{"formula": "ScCoSi2", "sg": "No. 71", "xc": "r²SCAN", "energy above hull [meV/atom]": 49, "cohesive energy [eV/atom]": 5.20, "states at Fermi level [per eV per atom]": 0.36, "unenhanced Sommerfeld coefficient [mJ/(mol K²)]": 3.44, "density [g/cm³]": 4.57}
{"formula": "PaHg", "sg": "No. 187", "xc": "r²SCAN", "energy above hull [meV/atom]": 45, "cohesive energy [eV/atom]": 3.43, "states at Fermi level [per eV per atom]": 1.45, "unenhanced Sommerfeld coefficient [mJ/(mol K²)]": 6.82, "density [g/cm³]": 14.9, "formation energy with spin-orbit coupling [eV/atom]": -0.042}
{"formula": "MgSnF6", "sg": "R-3", "xc": "r²SCAN", "vibrational entropy (50 K) [J/(mol K)]": 12.8, "vibrational entropy (100 K) [J/(mol K)]": 48.8, "vibrational entropy (200 K) [J/(mol K)]": 122.4, "vibrational entropy (298 K) [J/(mol K)]": 182.4, "vibrational entropy (600 K) [J/(mol K)]": 306.4, "vibrational entropy (1000 K) [J/(mol K)]": 404.8}
{"formula": "CaMgSi", "sg": "P4/nmm", "xc": "PET-OMAD-S (machine-learned potential)", "entropy at 298.15 K [J/(mol K)]": 83.73}
{"formula": "MnAgGa2", "sg": "No. 123", "xc": "r²SCAN", "energy above hull [meV/atom]": 72, "cohesive energy [eV/atom]": 3.01, "states at Fermi level [per eV per atom]": 0.28, "unenhanced Sommerfeld coefficient [mJ/(mol K²)]": 2.64, "density [g/cm³]": 8.13}
{"formula": "body-centered cubic Ni", "xc": "PBEsol+DMFT", "electronic heat capacity coefficient γ [mJ/(mol K²)]": 13.45, "observed": "Ni (fcc, Fm-3m): Sommerfeld coefficient = 7.28 mJ/(mol K²) (specific heat)"}
{"formula": "Hf3Pt2Si3", "sg": "No. 63", "xc": "r²SCAN", "energy above hull [meV/atom]": 34, "cohesive energy [eV/atom]": 6.61, "states at Fermi level [per eV per atom]": 0.34, "unenhanced Sommerfeld coefficient [mJ/(mol K²)]": 6.48, "density [g/cm³]": 12.77, "formation energy with spin-orbit coupling [eV/atom]": -1.045}
{"formula": "Co5RhO8", "sg": "No. 166", "xc": "r²SCAN+U", "vibrational entropy (50 K) [J/(mol K)]": 6, "vibrational entropy (100 K) [J/(mol K)]": 34, "vibrational entropy (200 K) [J/(mol K)]": 116, "vibrational entropy (298 K) [J/(mol K)]": 202, "vibrational entropy (600 K) [J/(mol K)]": 402, "vibrational entropy (1000 K) [J/(mol K)]": 570}
{"formula": "Y2RuPt3Si4", "sg": "No. 115", "xc": "r²SCAN", "energy above hull [meV/atom]": 0.0, "cohesive energy [eV/atom]": 6.18, "states at Fermi level [per eV per atom]": 0.28, "unenhanced Sommerfeld coefficient [mJ/(mol K²)]": 6.7, "density [g/cm³]": 9.61, "formation energy with spin-orbit coupling [eV/atom]": -1.154}
{"formula": "Sc4FeGa12", "sg": "Im-3m", "xc": "r²SCAN", "energy above hull [meV/atom]": 15, "cohesive energy [eV/atom]": 3.70, "states at Fermi level [per eV per atom]": 0.31, "unenhanced Sommerfeld coefficient [mJ/(mol K²)]": 12.6, "density [g/cm³]": 6.28}
{"formula": "IrCo5Ni4", "sg": "No. 156", "xc": "PBEsol+DMFT", "electronic heat capacity coefficient γ [mJ/(mol K²)]": 123.4}
{"formula": "HfIrGa2", "sg": "No. 63", "xc": "r²SCAN", "energy above hull [meV/atom]": 49, "cohesive energy [eV/atom]": 5.49, "states at Fermi level [per eV per atom]": 0.34, "unenhanced Sommerfeld coefficient [mJ/(mol K²)]": 3.24, "density [g/cm³]": 12.93, "formation energy with spin-orbit coupling [eV/atom]": -0.698}
{"formula": "SrHfGe2O7", "sg": "No. 5", "xc": "r²SCAN", "vibrational entropy (50 K) [J/(mol K)]": 19, "vibrational entropy (100 K) [J/(mol K)]": 62, "vibrational entropy (200 K) [J/(mol K)]": 151, "vibrational entropy (298 K) [J/(mol K)]": 226, "vibrational entropy (600 K) [J/(mol K)]": 387, "vibrational entropy (1000 K) [J/(mol K)]": 519}
{"formula": "amorphous Sb54Ge7Te25Se14", "xc": "r²SCAN+rVV10", "remark": "a learned potential made the glass", "vibrational entropy at 300 K [k_B per atom]": 5.74, "zero-point energy [meV/atom]": 19.1}
{"formula": "β-Sb2Te3", "sg": "C2/m", "xc": "r²SCAN+rVV10", "energy above hull [meV/atom]": 78, "cohesive energy [eV/atom]": 2.67, "states at Fermi level [per eV per atom]": 0.28, "unenhanced Sommerfeld coefficient [mJ/(mol K²)]": 3.25, "density [g/cm³]": 6.55, "formation energy with spin-orbit coupling [eV/atom]": -0.046, "observed": "Sb2Te3 (R-3m): cohesive energy = 2.53 eV per atom (heats of formation), density = 6.57 g/cm³, formation enthalpy = -59.05 kJ/mol, or -0.1224 eV/atom (powder, 298 K, EMF with glycerol electrolyte)"}
{"formula": "VW3Se8", "sg": "P-6m2", "xc": "r²SCAN+rVV10", "isochoric heat capacity (50 K) [J/(mol K)]": 66, "isochoric heat capacity (100 K) [J/(mol K)]": 168, "isochoric heat capacity (200 K) [J/(mol K)]": 253, "isochoric heat capacity (298 K) [J/(mol K)]": 277, "isochoric heat capacity (600 K) [J/(mol K)]": 294, "isochoric heat capacity (1000 K) [J/(mol K)]": 298}
{"formula": "La2PdPtSi4", "sg": "No. 38", "xc": "r²SCAN", "energy above hull [meV/atom]": 11, "cohesive energy [eV/atom]": 5.54, "states at Fermi level [per eV per atom]": 0.35, "unenhanced Sommerfeld coefficient [mJ/(mol K²)]": 6.72, "density [g/cm³]": 7.29, "formation energy with spin-orbit coupling [eV/atom]": -0.995}
{"formula": "AgIn2 with Pd substituted for 1 of the 8 Ag atoms and Al for 5 of the 16 In atoms", "xc": "r²SCAN", "remark": "it fails the test of stability", "volume change on forming from the elements [%]": -1.69, "heat of formation [eV/atom]": -0.0385, "energy above competing phases [eV/atom]": 0.081}
{"formula": "Ba3InN", "sg": "No. 12", "xc": "r²SCAN+rVV10", "energy above hull [meV/atom]": 0.0, "cohesive energy [eV/atom]": 3.46, "states at Fermi level [per eV per atom]": 0.41, "unenhanced Sommerfeld coefficient [mJ/(mol K²)]": 4.80, "density [g/cm³]": 5.10}
{"formula": "AcSiI", "sg": "No. 164", "xc": "r²SCAN+rVV10", "energy above hull [meV/atom]": 2, "cohesive energy [eV/atom]": 4.58, "states at Fermi level [per eV per atom]": 0.32, "unenhanced Sommerfeld coefficient [mJ/(mol K²)]": 2.22, "density [g/cm³]": 6.40, "formation energy with spin-orbit coupling [eV/atom]": -1.197}
{"formula": "YSc2RhGa3Ge2", "sg": "No. 38", "xc": "r²SCAN", "energy above hull [meV/atom]": 6, "cohesive energy [eV/atom]": 4.62, "states at Fermi level [per eV per atom]": 0.25, "unenhanced Sommerfeld coefficient [mJ/(mol K²)]": 5.31, "density [g/cm³]": 6.52}
{"formula": "Al4NbGa3", "sg": "No. 139", "xc": "PBEsol+DMFT", "electronic heat capacity coefficient γ [mJ/(mol K²)]": 6.864}
{"formula": "ordered Cu4Se2.5S0.5", "sg": "No. 216", "xc": "r²SCAN", "energy above hull [meV/atom]": 83, "cohesive energy [eV/atom]": 3.47, "states at Fermi level [per eV per atom]": 0.21, "unenhanced Sommerfeld coefficient [mJ/(mol K²)]": 3.50, "density [g/cm³]": 6.06}
{"formula": "BaTb2PdO5", "sg": "No. 127", "xc": "r²SCAN", "vibrational entropy (50 K) [J/(mol K)]": 19.8, "vibrational entropy (100 K) [J/(mol K)]": 68.4, "vibrational entropy (200 K) [J/(mol K)]": 160.2, "vibrational entropy (298 K) [J/(mol K)]": 229.5, "vibrational entropy (600 K) [J/(mol K)]": 371.7, "vibrational entropy (1000 K) [J/(mol K)]": 482.4}
{"formula": "Ga3Ge", "sg": "No. 139", "xc": "r²SCAN", "energy above hull [meV/atom]": 237, "cohesive energy [eV/atom]": 2.86, "states at Fermi level [per eV per atom]": 0.37, "unenhanced Sommerfeld coefficient [mJ/(mol K²)]": 3.48, "density [g/cm³]": 6.40}
{"formula": "Chevrel-phase Mo3Te4", "xc": "r²SCAN", "vibrational entropy (50 K) [J/(mol K)]": 35.7, "vibrational entropy (100 K) [J/(mol K)]": 99.4, "vibrational entropy (200 K) [J/(mol K)]": 197.4, "vibrational entropy (298 K) [J/(mol K)]": 262.5, "vibrational entropy (600 K) [J/(mol K)]": 380.8, "vibrational entropy (1000 K) [J/(mol K)]": 469.7}
{"formula": "Co4Pt4Ni", "sg": "No. 139", "xc": "PBEsol+DMFT", "electronic heat capacity coefficient γ [mJ/(mol K²)]": 147.51}
{"formula": "Hf2Mo2C3", "sg": "C2/m", "case": "(001) surface, 5.2 Å film", "xc": "PBEsol+DMFT", "electronic heat capacity coefficient γ [mJ/(mol K²)]": 13.013}
{"formula": "Sc3Ni6P5", "sg": "No. 59", "xc": "r²SCAN", "energy above hull [meV/atom]": 26, "cohesive energy [eV/atom]": 5.10, "states at Fermi level [per eV per atom]": 0.54, "unenhanced Sommerfeld coefficient [mJ/(mol K²)]": 17.6, "density [g/cm³]": 5.80}
{"formula": "La2Ni12Cu5", "sg": "R-3m", "xc": "r²SCAN", "energy above hull [meV/atom]": 54, "cohesive energy [eV/atom]": 4.47, "states at Fermi level [per eV per atom]": 0.85, "unenhanced Sommerfeld coefficient [mJ/(mol K²)]": 38.2, "density [g/cm³]": 8.75}
{"formula": "Rb5CdF8", "sg": "No. 82", "xc": "r²SCAN", "energy above hull [meV/atom]": 69, "cohesive energy [eV/atom]": 3.42, "states at Fermi level [per eV per atom]": 0.74, "unenhanced Sommerfeld coefficient [mJ/(mol K²)]": 24.2, "density [g/cm³]": 4.51}
{"formula": "ScHfRu2", "sg": "No. 123", "xc": "r²SCAN", "energy above hull [meV/atom]": 0.0, "cohesive energy [eV/atom]": 6.51, "states at Fermi level [per eV per atom]": 0.41, "unenhanced Sommerfeld coefficient [mJ/(mol K²)]": 3.84, "density [g/cm³]": 10.67, "formation energy with spin-orbit coupling [eV/atom]": -0.766}